Simulation summary

r²SCAN predicts that Ba3 S6 Sc2 (I4/mmm) has a bulk elastic modulus of 52 GPa.
vdW-DF3-opt2 predicts that rock-salt CsH has a bulk elastic modulus of 10 GPa. As measured, CsH (Fm-3m) has a bulk modulus of 8 GPa (powder, high-pressure X-ray diffraction).
r²SCAN predicts that C2 Mo1 U1 (Pnma) has a bulk elastic modulus of 246 GPa.
r²SCAN gives O3 Ru1 Sr1 (P21/m) a bulk elastic modulus of 136 GPa. In experiments on O3 Ru1 Sr1 (orthorhombic perovskite, Pnma), the bulk modulus is 192 GPa (powder, 300 K, high-pressure XRD equation of state).